We ran a hybrid's calculation of manganese's light (HSE06 ΔSCF on r2SCAN+U's structure, scaled to measurement) on Ca6SiO8 in Fm-3m, cubic and found that its Mn²⁺ photoluminescence (PL) energy is 1.896 eV.
When the Si 2p core level of Pt2Si in P-62m (reference: silicon, in space group 227) is calculated with r²SCAN, the electron binding energy with the Fermi level taken as zero is 100.09 eV, the core-level shift is 1.30 eV, the initial-state contribution to the binding energy shift is 1.49 eV and the final-state contribution to the core-level shift is -0.19 eV.
When Sn7Ni2La3 in Cmmm, orthorhombic is calculated with GGA-PBEsol, the density ρ is 7.886 g cm⁻³, the mean distance to the closest neighbouring atom is 2.769 Å, the cell length a is 4.586 Å, the cell parameter along the b axis is 27.40 Å, the lattice parameter c is 4.574 Å and the mean distance between the nickel site and the 5 closest atoms is 2.512 Å.
We ran r2SCAN+rVV10 on CsMg2In2Cl7 in R32 and found that its energy above the convex hull is 120 meV per atom, its E_coh is 3.33 eV atom⁻¹ and its density ρ is 2.56 g cm⁻³.
We ran r2SCAN+rVV10 on livingstonite (HgSb4S8) and found that its shortest S–S distance is 2.08 Å, its nearest-neighbour bond length d(Hg–S) is 2.35 Å and its nearest-neighbour bond length d(Sb–S) is 2.47 Å.
When NaGeNbO5 in C2/c, monoclinic is calculated with r²SCAN, the me* at 2° from c is 0.56 mₑ, the electron effective mass along b is 1.5 mₑ and the me* (2° from a*) is 1.7 mₑ.
We ran MS1 on NbWS3Se in P21/m (remark: doubtful: it includes the strain energy of another functional's geometry) and found that its E_form is -0.83 eV atom⁻¹.
When Ni3Nb3C in Fd-3m, cubic is calculated with r²SCAN, the d ln μ/d ln V of the magnetic moment μ is 5.89 and the bulk modulus B is 219 GPa.
When OsPb2KO6 in P21/c, monoclinic is calculated with r²SCAN, the Pb 6s contribution to N(EF) in states per eV per Pb atom is 0.032, the Pb 6p contribution to N(EF) in states per eV per Pb atom is 0.088, the Os 5d contribution to N(EF) in states per eV per Os atom is 0.68 and the O 2p contribution to N(EF) in states per eV per O atom is 0.12.
We ran r²SCAN on AlIrHf in Pnma, orthorhombic and found that its number of 5d electrons per hafnium atom in filled states is 2.9, its normalized first moment of the occupied Hf 5d projected density of states about EF is -3.09 eV, its number of 5d electrons per iridium atom in filled states is 8.1, its normalized first moment of the occupied Ir 5d projected density of states about EF is -3.49 eV, its number of 3p electrons per aluminum atom in filled states is 2.3 and its normalized first moment of the occupied Al 3p projected density of states about EF is -3.81 eV.
When PtLaMgGe2 in I-4m2, tetragonal is calculated with r²SCAN, the frequency of the lowest Γ-point optical mode (negative values denote imaginary frequencies) is 65.59 cm⁻¹.
When LiCsB2Cl8 in R-3, rhombohedral is calculated with r2SCAN+rVV10, the electric field gradient Vzz at Cs is 2.47 ×10²¹ V/m², the Cs quadrupolar asymmetry parameter ηQ is 0.00, the Cs NQCC (absolute value) is 0.205 MHz, the highest pure quadrupole resonance frequency of cesium is 0.044 MHz, the electric field gradient Vzz at Li is 0.00 ×10²¹ V/m² and the electric field gradient Vzz at B is -0.08 ×10²¹ V/m².
We ran r2SCAN+rVV10 on Zn2CuYTe4 in R3m, rhombohedral and found that its shear modulus μ is 25 GPa and its E is 66 GPa.
When zinc-blende indium(III) phosphide in F-43m, cubic is calculated with r2SCAN0, the calculated band gap is 2.31 eV. When InP (F-43m) is measured, the band gap is 1.34 eV (zincblende, 300 K, direct).
When Ga3MnO6 in P-1, triclinic is calculated with r2SCAN+U, the energy relative to competing phases is 12 meV per atom.
We ran r2SCAN with HSE06 band edges on a F-on-O substitution (F_O) in ScLu3O6 in R-3, rhombohedral (18f lattice site located at 0.03, 0.21, 0.4) and found that its zero-phonon energy for hole capture at a centre of charge 0 is 5.11 eV, its relaxation energy E_rel (hole capture, initial charge 0) is 1.15 eV, its average phonon energy ⟨ħω⟩ for hole trapping at a defect of charge 0 is 54 meV, its lower-bound estimate of the Huang–Rhys parameter S for hole trapping in charge state 0 is 21.2, its ΔEb (classical, nonradiative hole capture, q = 0) is 3.40 eV and its emission maximum assuming radiative hole capture by a center of charge 0 is 3.96 eV.
We ran r²SCAN on AuAgRh2Mg4 in R-3m, rhombohedral and found that its spectral position of the reflectivity minimum is 490 nm and its reflectance at the local minimum of the reflection spectrum is 47 %.
We ran r2SCAN+rVV10 on lead monoxide in Fmm2, orthorhombic and found that its effective mass of electrons along the crystallographic a axis is 0.37 mₑ, its electron effective mass along the c axis is 0.38 mₑ and its electron effective mass along b is 1.1 mₑ.
We ran GGA-PBEsol on Bi3In2Sb in P-6m2, hexagonal (uniaxial strain ε = -1.5% along [0001]) (remark: doubtful: the k-mesh, or the interpolation on it, may be too coarse) and found that its electronic density of states near the Fermi level (within about 0.2 eV) is 0.525 states/eV per atom, its E(ε) − E(0) is 1.890 meV per atom and its σ (uniaxial, tension positive) is -1.457 GPa.
We ran DD-RSH-CAM on an As-on-Se substitution (As_Se) in rock-salt strontium monoselenide and found that its (3+/+) charge transition level above the VBM is 0.53 eV, its (3+/+) charge transition level below the CBM is 3.20 eV, its (+/0) charge transition level above the VBM is 0.86 eV, its (+/0) charge transition level below the CBM is 2.87 eV, its (0/−) charge transition level above the VBM is 1.75 eV and its (0/−) charge transition level below the CBM is 1.97 eV.
When CuRh2V in Pmmn, orthorhombic is calculated with r²SCAN, the average partial charge on vanadium by Bader partitioning is 1.27 e, the average partial charge on rhodium by Bader partitioning is -0.64 e and the average partial charge on copper by Bader partitioning is 0.01 e.
When Co3FeYB in P6/mmm, hexagonal is calculated with r²SCAN, the shear modulus μ is 45.8 GPa, the E is 126 GPa, the Poisson's ratio ν is 0.37, the density ρ is 7.31 g cm⁻³, the bulk modulus B is 161 GPa and the universal anisotropy index A^U is 4.0.
We ran r2SCAN + SOC on n-type carriers in orthorhombic dicalcium stannide (remark: The undoped crystal's own electrons and holes change the coefficient by 10 μV/K or more up to 10¹⁹ per cm³ at 600 K and up to 10²⁰ at 900 K, and the second set's often at heavier doping and lower temperature too. Those values hang on the gap, and on giving electrons and holes the same relaxation time. r2SCAN usually makes a gap too narrow. HSE06 gives these bands a gap of 0.37 eV) and found that its maximum power factor per unit relaxation time (PF/τ) at 300 K is 12 ×10¹⁰ W/(m K² s), its maximum power factor per unit relaxation time (PF/τ) at 600 K is 31 ×10¹⁰ W/(m K² s) and its maximum power factor per unit relaxation time (PF/τ) at 900 K is 50 ×10¹⁰ W/(m K² s).
When WScCa2O6 in C2/m, monoclinic is calculated with BEEF-vdW, the E_form is -2.93 eV atom⁻¹.
We ran r²SCAN on Rh2IrZn5 in I4/mmm and found that its bulk modulus K is 185 GPa.
When hexagonal perovskite Ta4Ba5O15 is calculated with r²SCAN, the wavenumber of the most intense infrared band is 183 cm⁻¹, the maximum IR mode intensity is 7529 km/mol, the infrared intensity sum is 27615 km/mol and the highest polar LO phonon frequency is 867 cm⁻¹.
When amorphous Ge75Nb18Bi7 oxide is calculated with r2SCAN+rVV10 (remark: a learned potential made the glass; the cells have voids), the constant-volume specific heat (harmonic approximation, 100 K) is 0.205 J/(g K), the constant-volume specific heat (harmonic approximation, 150 K) is 0.294 J/(g K), the constant-volume specific heat (harmonic approximation, 200 K) is 0.363 J/(g K), the constant-volume specific heat (harmonic approximation, 250 K) is 0.417 J/(g K), the constant-volume specific heat (harmonic approximation, 300 K) is 0.460 J/(g K) and the constant-volume specific heat (harmonic approximation, 400 K) is 0.519 J/(g K).
We ran LDA on AgCd2GaSe2S2 in Fmm2 and found that its G_VRH is 19.12 GPa, its Hill Young's modulus EH is 52.24 GPa, its maximum zone-centre vibrational frequency of the computational cell is 328.9 cm⁻¹, its Hill-averaged Poisson ratio is 0.366, its speed of sound (longitudinal, polycrystalline) is 4.088 km s⁻¹ and its transverse wave speed cT in a polycrystalline solid is 1.879 km s⁻¹.
We ran r²SCAN on 85.7SiO2-14.3La2O3 glass (mol%) (remark: a learned potential made the glass) and found that its εs is 8.17.
When Zr0.53Ba0.47O0.931N0.399 glass is calculated with r2SCAN+rVV10 (remark: a learned potential made the glass), the minimum thermal conductivity at 300 K (Cahill-Pohl model) is 0.67 W m-1 K-1, the Cahill-Pohl lower limit to the thermal conductivity at high T is 0.72 W m-1 K-1, the longitudinal acoustic (LA) sound velocity vLA is 4.36 km s⁻¹ and the shear wave speed is 2.22 km s⁻¹.
We ran r2SCAN+rVV10 on ZrU3K4S8 in R-3m, rhombohedral and found that its energy above the convex hull is 21 meV per atom, its E_coh is 5.03 eV atom⁻¹, its density ρ is 4.98 g cm⁻³ and its heat of formation with spin-orbit effects included is -1.748 eV atom⁻¹.
When Hf3TiC4 in Pm-3m is calculated with r²SCAN, the shear modulus μ is 191 GPa and the E is 456 GPa.